Simulation summary

1. YSc₃O₆ in Ia3̄, No. 206, Zr_Sc center, at the chemical potential limit most favorable to the defect: r2SCAN with HSE06 band edges (remark: further charges may be stable) formation energy in the +1 charge state with the Fermi level at the valence band maximum -4.23 eV, formation energy in the -1 charge state with the Fermi level at the valence band maximum 5.73 eV
2. Sc₄Ru₂ZnGa in R3̄m, No. 166: DFT-r2SCAN shear modulus G 46.0 GPa, elastic modulus 122 GPa, Poisson's coefficient ν 0.33, mass density 6.21 g cm⁻³, B 120 GPa, Ranganathan–Ostoja-Starzewski anisotropy index 0.52
3. MgHgSe2 in P21/m, Cd substituting for Hg, 1 in 8: DFT-PBEsol energy of substitution -0.50 eV
4. Sc3IrO in R-3c: DFT-r2SCAN E_form -1.80 eV/atom
5. Mn₁₃Cr₃O₃₂ in C2/m, No. 12: r2SCAN+U effective mass of holes at 10° to the a-axis 3.2 m0, hole effective mass along b 7.4 m0, hole eff. mass (10° from ab-plane normal) 21 m0
6. half-Heusler NbRuSb in F-43m: r2SCAN+SOC (remark: The undoped crystal's own electrons and holes change the coefficient by 10 μV/K or more up to 10¹⁸ per cm³ at 600 K and up to 10¹⁹ at 900 K, and the second set's often at heavier doping and lower temperature too. Those values, of which some even have their sign reversed, hang on the gap, and on giving electrons and holes the same relaxation time. HSE06 gives these bands a gap of 1.00 eV) S (undoped, 300 K) -365 uV/K, S (undoped, 600 K) -159 uV/K, S (undoped, 900 K) -97 uV/K
7. TaRu₇ in P6̄m2, No. 187, for T = 600 K: DFT-r2SCAN third-order anharmonic force in classically sampled thermal configurations as a percent of the harmonic force 19, 4ph percentage of the scattering rate of heat-carrying modes 23, percentage contribution of tunneling to thermal conductivity 4
8. amorphous Si₀.₅₇Y₀.₄₃O₁.₇₈₅: DFT-HSE06 (remark: a learned potential made the glass) calculated bandgap with tail states 5.753 eV
9. BaSiS₃ in C2/m, No. 12: DFT-PBEsol calculated minimum vertical band gap 2.916 eV
10. Y4SiBr6 in Pbam: r2SCAN+rVV10 E_form -1.81 eV/atom
11. Y₄Al₃Si in Imm2, No. 44: DFT-r2SCAN mean atomic volume 24.2 Å³/atom
12. Y3NiAl3Sn2 in P-62m: DFT-r2SCAN Y 4d projected DOS at the Fermi level (states/eV per Y atom) 0.68, Ni 3d projected DOS at the Fermi level (states/eV per Ni atom) 0.92, Al 3p projected DOS at the Fermi level (states/eV per Al atom) 0.27, Sn 5s projected DOS at the Fermi level (states/eV per Sn atom) 0.032, Sn 5p projected DOS at the Fermi level (states/eV per Sn atom) 0.26
13. CsLiMnCl₄ in P2₁/m, No. 11: r2SCAN+U+rVV10 convex hull distance ΔE_hull 94 meV/atom, mass density 2.92 g cm⁻³
14. IrSbP in P2₁/c, No. 14, V_P center, at the chemical potential limit most favorable to the defect: r2SCAN with HSE06 band edges (remark: further charges may be stable) formation energy in the 0 charge state with the Fermi level at the valence band maximum 2.63 eV, formation energy in the -1 charge state with the Fermi level at the valence band maximum 2.73 eV
15. LuMn₂Sb₂ in P3̄m1, No. 164: DFT-PBEsol mean nearest-neighbor separation 2.674 Å, length of lattice vector a 4.325 Å
16. Sr2PtZn2 in C2/m: DFT-r2SCAN density of states at the Fermi energy including spin-orbit interaction 0.60 per eV per atom
17. Ni₄Cu₃Ge in Pmma, No. 51: DFT-r2SCAN L* 81, a* 1, CIE b* 6, CIELAB chroma 6
18. (0 0 1) ordered Mg₀.₅Zn₀.₅Se surface in P4̄m2, No. 115, terminated by half a plane of Zn, with Se beneath, from the bulk band edges: DFT-HSE06 surface IP 6.45 eV
19. SrTiO₃ (100)/NdOCl (001) interface: r2SCAN+rVV10 work per unit area to separate the interface into two free surfaces 0.66 J/m2, shortest interatomic distance across the interface 2.65 Å, interface dipole barrier 0.85 eV
20. Zr₂ON₂ in P1, No. 1, Nb_Zr center, Wyck. 1a, frac. coords. 0.0 0.49 0.51: r2SCAN with HSE06 band edges (remark: further charges may be stable) unpaired electron number in the q = +1 state 0.00, unpaired electron number in the q = 0 state 1
21. AlW2O2F9 in P4/m, temperature: 300: Boltzmann equation in PET-MAD, on a structure that the potential relaxed and DFT didn't directionally averaged lattice contribution to the thermal conductivity at room temperature (MLFF + BTE) 2.60 W/m·K, phonon thermal conductivity in the direction of highest conductivity at room temperature from Boltzmann transport calculations with an ML potential 4.49 W/m·K, LTC in the most thermally resistive direction at room temperature from the phonon Boltzmann equation with MLIP force constants 1.66 W/m·K, lattice thermal conductivity anisotropy ratio κ_max/κ_min at room temperature (BTE, machine-learned potential) 2.70, average lattice thermal conductivity without isotope scattering at room temperature from the Boltzmann transport equation with a machine-learned interatomic potential 2.61 W/m·K, MLIP-predicted mean relative line width of the phonon modes at room temperature from the Peierls-Boltzmann equation 7.52 %
22. CaRhAl₄Si₂ in P4/mmm, No. 123: DFT-r2SCAN absorptive part of the interband relative permittivity at 3 eV 19, absorptive part of the interband relative permittivity at 5 eV 9.1
23. C₂₀H₁₃Cl₂N₃ in P1̄, No. 2: r2SCAN+rVV10 effective mass m_n* for electrons 17° away from [11̄1] 3.2 m0, effective mass m_n* for electrons 30° away from [110] 6.5 m0, effective mass m_n* for electrons 9° away from [11̄1̄] 20 m0
24. Mg2Si in Fm-3m, Al on Mg's site: DFT-HSE06 (remark: further charges may be stable) (+1/0) donor level above the valence band 0.56 eV, donor ionization energy (+1/0) 0.00 eV
25. Li₂ZnSiS₄ in Pc, No. 7: DFT-r2SCAN magnetic moment 0.00 μB per atom
26. Rb₃K₃Se₂S₄ in P6̄2m, No. 189: r2SCAN+rVV10 shear modulus G 9 GPa, elastic modulus 24 GPa
27. C₇H₁₀ClN₃O₃S in P1̄, No. 2: r2SCAN+rVV10 DOS effective mass m_d* of the conduction band 9.1 m0, conduction band effective density of states N_c at room temperature 6.9e+20 cm⁻³, E_CB2 − E_CB1 0.15 eV, hole eff. mass 3.6 m0, density-of-states mass m_d* for holes 4.3 m0, valence band effective density of states N_v at room temperature 2.2e+20 cm⁻³
28. Sr₂SnO₄ in Cmce, No. 64, Si_Sn center, 1-in-4 replacement: RS-DDH calculated largest energy gap near the Fermi level 5.604 eV, calculated energy separation between the highest filled and lowest empty states 5.604 eV [observed: undoped Sr2SnO4 (Cmce): optical gap = 4.6 eV (roughly, at an unstated temperature, by optical absorption)]
29. Mn₁₃Ge₂ in P1̄, No. 2: DFT-r2SCAN shear modulus G 43.1 GPa, elastic modulus 110 GPa, Poisson's coefficient ν 0.27, mass density 6.43 g cm⁻³, B 80.0 GPa, Ranganathan–Ostoja-Starzewski anisotropy index 3.0
30. ScV₂B₆ in P6/mmm, No. 191: DFT-r2SCAN mean atomic volume 8.4 Å³/atom
31. BaIn₃Sn₂ in P3̄m1, No. 164: r2SCAN+rVV10 mass density 6.77 g cm⁻³, signed distance to the hull of all other phases (positive above) 33 meV/atom, cohesive energy of the solid 3.23 eV/atom, density of states at the Fermi level 0.38 per eV per atom
32. Na3Y(CO3)3 in Ama2: DFT-r2SCAN 44 component of the elastic stiffness tensor in Voigt notation 32.8 GPa, 55 component of the elastic stiffness tensor in Voigt notation 30.0 GPa, 66 component of the elastic stiffness tensor in Voigt notation 30.6 GPa